DFT results

[HSE06+D3] rhombohedral CIN in R3m (remark: without LO-TO splitting): highest zone-center phonon = 2309 cm⁻¹; vs lab value: highest zone-centre phonon 2172 cm⁻¹ (78 K, Raman)
[r2SCAN with HSE06 band edges] interface between Sr and F-terminated diamond(110) (remark: this method failed its lab check): electron barrier = 1.28 eV, hole barrier = 4.02 eV
[r2SCAN] tetragonal Ge3MgPt4Y2 in P-4m2: states at Fermi level with spin-orbit coupling = 0.60 per eV per atom
[HSE06] orthorhombic yttrium fluoride, Mg-for-Y substitution (Mg(Y)) (remark: further charges may be stable): transition level above valence band (0/-1) = 1.49 eV, transition level below conduction band (0/-1) = 8.76 eV
[r2SCAN] tetragonal zinc tin phosphide (ZnSnP2) in P-4m2: energy above hull = 0.0 meV/atom, cohesive energy = 3.15 eV/atom, density = 4.52 g/cm³, formation energy with spin-orbit coupling = -0.270 eV/atom; vs lab value: ZnSnP2 (I-42d): formation enthalpy -86.6 kJ/mol; ZnSnP2 (chalcopyrite, I-42d): density 4.53 g/cm³ (from lattice constants)
[r2SCAN shifted to the HSE06 gap] orthorhombic Ba4IrO10Ti2 in Cmce: calculated onset above band gap = 0.80 eV, onset of direct absorption at 10 per μm = 3.38 eV, direct absorption at 589 nm = 0.032 per μm, efficiency of an ideal solar cell 0.5 μm thick by direct absorption = 7.9 %
[r2SCAN] perovskite CMgNi3: mean on site force constant (Mg) = 101 N/m, mean on site force constant (Ni) = 123 N/m, mean on site force constant (C) = 256 N/m
[r2SCAN with HSE06 band edges] orthorhombic Ba3O7Ti2 in Fmm2, N-for-O substitution (N(O)), 16e site (0.24, 0.09, 0.27): transition level above valence band (0/-1) = 1.74 eV, transition level below conduction band (0/-1) = 2.13 eV
[r2SCAN] tetragonal Al2Cu4MgZn in P4/mmm: field gradient Vzz (Mg) = -0.27 ×10²¹ V/m², field gradient's asymmetry (Mg) = 0.00, quadrupole coupling size (Mg) = 1.31 MHz, highest NQR line (Mg) = 0.392 MHz, field gradient Vzz (Cu) = 0.31 ×10²¹ V/m², field gradient's asymmetry (Cu) = 0.72
[r2SCAN + SOC] NaAlGe in P4/nmm, electrons (remark: The undoped crystal's own electrons and holes change the coefficient by 10 μV/K or more up to 10²⁰ per cm³ at 300 K, up to 10²⁰ at 600 K and up to 10²⁰ at 900 K, and the second set's often at heavier doping and lower temperature too. Those values, of which some even have their sign reversed, hang on the overlap, and on giving electrons and holes the same relaxation time. r2SCAN can close a real gap. HSE06 gives these bands no gap): Seebeck coefficient at 300 K (doping 1e+18 per cm³) = 36 μV/K, Seebeck coefficient at 300 K (doping 1e+19 per cm³) = 35 μV/K, Seebeck coefficient at 300 K (doping 1e+20 per cm³) = 26 μV/K, Seebeck coefficient at 300 K (doping 1e+21 per cm³) = -31 μV/K
[r2SCAN+rVV10 with HSE06 band edges] Fm-3m RbI(100) on Pm-3m Sr3BiN(100): valence offset (film less substrate) = -4.20 eV, conduction offset (film less substrate) = -0.317 eV
[r2SCAN] monoclinic Au2LaSn3 in C2/m: permittivity at 633 nm (ε1) = -6.7, permittivity at 633 nm (ε2) = 24
[r2SCAN] monoclinic C4FeLa3 in C2/m: nearest neighbours (C–C) = 1.34 Å, nearest neighbours (Fe–C) = 1.82 Å, nearest neighbours (La–C) = 2.61 Å
[r2SCAN+rVV10] orthorhombic AgSSb in Pnma: gap slope with pressure = -58.4 meV/GPa, calculated gap slope with log volume = 2.92 eV, calculated least direct gap slope with log volume = 0.67 eV, hydrostatic bulk modulus = 49.9 GPa
[r2SCAN+rVV10] a-Se73Ge16As11 (remark: a learned potential made the glass): density = 4.28 g/cm³
[r2SCAN, against HSE06's band edges] Be4Po3Se in Pmn21, interstitial H: defect's donor level, below the conduction-band bottom = 2.22 eV, defect's acceptor level, above the valence-band top = 0.36 eV, defect's deepest level, from the nearer band edge = 0.36 eV, formation energy of interstitial H⁺ at the valence-band top = 1.57 eV